With HSEsol, we obtain for BaHgOTe in P63mc a computed energy gap of 1.51 eV.
With PBE, we obtain for ScAlN2 in R-3m ((0001) plane strained biaxially by -2.4%, remaining dimensions unchanged) a computed energy gap of 0.69 eV.
With HSE06, we obtain for NaF2 in Immm a computed energy gap of 3.64 eV.
Calculations on Na2HgSnS4 in Pmn21 with r2SCAN yield a computed energy gap of 1.74 eV.
Calculations on Sr2MgH6 in P-3m1 with r2SCAN+rVV10 yield a computed energy gap of 3.28 eV.
With GW (G₀W₀@PBE), we obtain for rock-salt strontium sulfide in Fm-3m (+1% axial strain along [001] at fixed cross-section) a computed energy gap of 3.90 eV. In experiments on unstrained SrS (Fm-3m), the band gap is 4.1 eV.
With r2SCAN, we obtain for Li6O2ClI in P4/mmm a computed energy gap of 4.95 eV.
Calculations on Sr2TiSnO6 in I4/m with GW (G₀W₀@PBE) yield a computed energy gap of 4.62 eV.
Calculations on barium orthothiophosphate in P-3m1 with r2SCAN+rVV10 yield a computed energy gap of 2.29 eV.
With PBE, we obtain for a (11-20)-oriented surface of ScZnInO4 in R3m (film 5.1 angstroms in thickness) a computed energy gap of 1.79 eV.
With r2SCAN, we obtain for Cu6P2S in I4/mmm a computed energy gap of 0.00 eV.
Calculations on NaNbN2 in P2/c with HSE06 yield a computed energy gap of 2.24 eV.